Simulation summary

When RbNa2HgF8 (P-1) is calculated with DFT (r2SCAN), the Na quadrupolar coupling constant CQ (absolute value) is 2.94 MHz and the highest NQR transition frequency for Na is 1.48 MHz. When the Co1 Ga1 Pt1 Sc1 (110) surface (F-43m) (thickness t = 8.7 Å) is calculated with PET-OMat-S (machine-learned potential), the surface formation energy is 1.30 J/m². We ran DFT-PBEsol on Au3 Ga1 Mn1 (P2₁/m) (spin-restricted) and found that its volume is 15.4 Å³ per atom. We ran r²SCAN+rVV10 with HSE06 band edges on cubic CdS (100) deposited on cubic CuI (100), lattice match 2 and found that its VBO (CdS relative to CuI) is -1.56 eV and its CBO (CdS relative to CuI) is -2.00 eV. We ran DFT (r2SCAN) on Fe1 Si2 (P4/mmm) and found that its net magnetization is 0.05 μB per atom. We ran DFT (r2SCAN) on Hf2ZrN4 (C2/m) and found that its net magnetization is 0.00 μB per atom. We ran hybrid DFT (HSE06) on Sb substituting for Si in C1 Ge8 Si1 (Imm2) (1 out of 5) (remark: doubtful: it includes the strain energy of another functional's geometry) and found that its ΔE_sub is 0.89 eV. When Ga2 Sr1 Zn2 (I4/mmm) is calculated with DFT (r2SCAN), the occupation n_3d per Zn atom is 10, the band center ε_3d − EF of occupied Zn states is -7.46 eV, the occupation n_4s per Ga atom is 1.4, the band center ε_4s − EF of occupied Ga states is -5.99 eV, the occupation n_4p per Ga atom is 2.8 and the band center ε_4p − EF of occupied Ga states is -2.76 eV. We ran DFT (r2SCAN) on the (100) surface of LaNiC2 (Amm2) (ending in NiC2 over La) and found that its workfunction is 5.30 eV. When Zr4RhFe (I422) is calculated with hybrid DFT (HSE06) (remark: doubtful: it includes the strain energy of another functional's geometry), the E_f is -0.18 eV/atom. We ran r²SCAN+rVV10 on C₄H₄N₂O₂ (Pbca) and found that its formation energy relative to the convex hull is 373 meV/atom, its cohesive energy is 4.82 eV/atom and its calculated density is 1.62 g/cm^3. When Cu1 Pd4 Te1 (Cmcm) is calculated with DFT (r2SCAN), the density of states at the Fermi level is 0.62 per eV per atom. We ran DFT-PBEsol on Ba1 La1 Zn4 (F-43m) and found that its lowest optical phonon frequency at Γ (imaginary shown as negative) is 82.06 cm^-1, its dimensionless electron–phonon coupling λel-ph is 1.372 and its conduction-electron mean free path at 300 K is 1.739 nm. We ran DFT (r2SCAN) on zincblende SiGe (under uniaxial strain of -0.5% in the [110] direction) and found that its E(ε) − E(0) is 0.294 meV/atom and its uniaxial stress (+ tensile, − compressive) is -0.814 GPa. We ran hybrid DFT (HSE06) on the Br1 Te2 Th1 Tl1 (100) surface (P2₁/m) (thickness t = 9.1 Å) and found that its surface ionization potential is 6.19 eV. When Pd2 Sc2 Zn1 (Immm) is calculated with MACE-MPA-0 (machine-learned potential), the lowest optical phonon frequency at Γ (imaginary shown as negative) is 61.50 cm^-1. We ran DFT (r2SCAN) on ThPt2 (I4/mmm) and found that its theoretical band gap Eg is 0.00 eV. Experiment gives ThPt2 (I4/mmm) a band gap of 0 eV (metallic, no gap). We ran vdW-DF-C09 on S substituting for Te in kesterite-type Cu₂ZnGeTe₄ (1 out of 16) (remark: doubtful: it includes the strain energy of another functional's geometry) and found that its ΔE_sub is -0.82 eV. We ran DFT (r2SCAN) on Mg1 Sr3 Zn2 (P4/mmm) and found that its occupation n_3d per Zn atom is 10 and its band center ε_3d − EF of occupied Zn states is -7.15 eV. When OsAl (Pm-3m) is calculated with DFT (r2SCAN), the Os–Al nearest-neighbor distance is 2.60 angstrom. We ran DFT (r2SCAN) on gamma-MnP₄ and found that its static relative permittivity is 21.9. We ran DFT (r2SCAN) on Cd2 O4 Ti1 (Fd-3m) and found that its Ti–O nearest-neighbor distance is 1.84 angstrom and its Cd–O nearest-neighbor distance is 2.31 angstrom. When Au1 Cu1 Ge2 La2 Zn4 (Amm2) is calculated with AM05, the D(E) averaged from about 0.4 eV below to about 0.4 eV above EF is 0.394 states/eV per atom. We ran HISS on Ag1 O2 Sr1 (P4/mmm) and found that its lowest optical phonon frequency at Γ (imaginary shown as negative) is 109.0 cm^-1.